DFT results

r2SCAN with HSE06 band edges run on RbNbO3 (P4mm, tetragonal), Ba_Rb defect, under the most favorable growth conditions for the defect (remark: further charges may be stable) finished: formation energy with Fermi level at valence band top (charge +1) = -2.62 eV, formation energy with Fermi level at valence band top (charge 0) = 0.43 eV
HSE06 + SOC run on NaSr2IO6 (P21/c, monoclinic), holes (remark: The holes are so heavy that they may hop rather than move in bands, which the calculation assumes) finished: highest power factor over relaxation time (600 K) = 9.9 ×10¹⁰ W/(m K² s), highest power factor over relaxation time (900 K) = 9.9 ×10¹⁰ W/(m K² s)
r²SCAN run on Hf2CuZn3 (Fmmm) finished: field gradient Vzz (Cu) = 5.03 ×10²¹ V/m², field gradient's asymmetry (Cu) = 0.05, quadrupole coupling size (Cu) = 26.8 MHz, highest NQR line (Cu) = 13.4 MHz
r²SCAN run on RbInO (C2/m) finished: electronic permittivity by r2SCAN = 4.95
r2SCAN+rVV10 run on Ag3PS4(010)/RbTbSe2(0001) interface finished: work of separation = 0.23 J/m², shortest distance across = 3.27 Å, interface dipole = 1.95 eV
r2SCAN+rVV10 run on amorphous B43N29C28 at 3.231 g/cm³ (remark: a learned potential made the glass) finished: Young's modulus = 645.296 GPa, mean coordination = 3.968, mean bond length = 1.564 Å, formation energy = -0.229 eV/atom, pressure = 21.042 GPa
PBEsol run on HgO (F-43m, cubic) finished: volume = 17.7 Å³/atom; vs experimental value: HgO (Imm2): volume = 16.13 Å³/atom (diffraction)
r²SCAN run on Ba6ZnRu2O12 (C2/m, monoclinic) finished: calculated band gap = 1.49 eV
r2SCAN+rVV10 run on VN3S2Cl2 (P-1, triclinic) finished: electrons per atom (filled shells, Cl 3p) = 5.4, band centre from the valence band top (filled shells, Cl 3p) = -2.75 eV
r²SCAN run on Ca3Ag4Zn2 (C2/m, monoclinic) finished: elastic constant (C11) = 69.5 GPa, elastic constant (C12) = 47.0 GPa, elastic constant (C13) = 33.7 GPa, elastic constant (C22) = 88.8 GPa, elastic constant (C23) = 44.3 GPa, elastic constant (C33) = 71.6 GPa
r²SCAN run on LaRhIrGa2 (I-4m2) finished: interband ε2 (3 eV) = 11, interband ε2 (5 eV) = 8.4
r2SCAN+U run on Ag2CuFeO4 (P2/m, monoclinic), absolute temperature 300 K finished: lattice thermal conductivity (a) = 18 W/(m K), lattice thermal conductivity (b) = 19 W/(m K), lattice thermal conductivity (c) = 31 W/(m K)
phonons at Γ and the response to a field (r2SCAN) run on Te8S (C2), temperature: 600, bands: hse06, carriers: holes, doping: 19 finished: static permittivity, as AMSET was given it = 28.1, polar phonon's effective energy = 9 meV
r²SCAN run on Yb3AgO6 (P-1, triclinic) finished: distance to the next valence band of its spin = 0.00 eV
r²SCAN run on Ba3Sr2Ca4Mg3Si6O24 (P3, trigonal) finished: gap slope with pressure = 64.2 meV/GPa, calculated gap slope with log volume = -7.20 eV, hydrostatic bulk modulus = 112 GPa
r²SCAN run on Hf5Sb3 (Pnma) finished: electrons per atom (filled shells, Hf 5d) = 3.2, band centre from the Fermi level (filled shells, Hf 5d) = -2.35 eV, electrons per atom (filled shells, Sb 5s) = 1.4, band centre from the Fermi level (filled shells, Sb 5s) = -10.74 eV, electrons per atom (filled shells, Sb 5p) = 3.6, band centre from the Fermi level (filled shells, Sb 5p) = -4.14 eV
r²SCAN run on Sc2MgGaN (P4/mmm, tetragonal) finished: states at the Fermi level = 0.076 per eV per atom
PET-OMAD-S (machine-learned potential) run on Pd2AuTe6 (P-31m, trigonal) finished: volume = 24.3 Å³/atom
SevenNet-l3i5 (machine-learned potential) run on Co3Al (Fm-3m) (remark: without LO-TO splitting) finished: highest zone-center phonon frequency = 309 cm-1
r2SCAN+rVV10 run on Ca5Ag2Bi5 (C2/m, monoclinic) finished: mean Bader basin volume (Ca) = 15.8 Å³, mean Bader basin volume (Ag) = 25.0 Å³, mean Bader basin volume (Bi) = 44.2 Å³
r²SCAN run on Na2BaOsO5 (Immm, orthorhombic) finished: energy above hull = 57 meV/atom, cohesive energy = 4.83 eV/atom, density = 6.07 g/cm³, formation energy with spin-orbit coupling = -1.887 eV/atom
r²SCAN run on MgYSn2 (P4/mmm, tetragonal) finished: lattice constant a = 4.755 Å, lattice constant c = 4.362 Å, density = 5.904 g/cm³, mean distance to the nearest neighbour = 3.226 Å
r²SCAN run on Ba4Ti3O10 (I4/mmm, tetragonal) finished: distance to the next valence band = 0.00 eV
r²SCAN run on CuScW2O8 (P-1) finished: hole mass (at 16° from [10−1]) = 2.1 m_e, hole mass (along [101]) = 3.2 m_e, hole mass (at 13° from the normal to the ac plane) = 7.0 m_e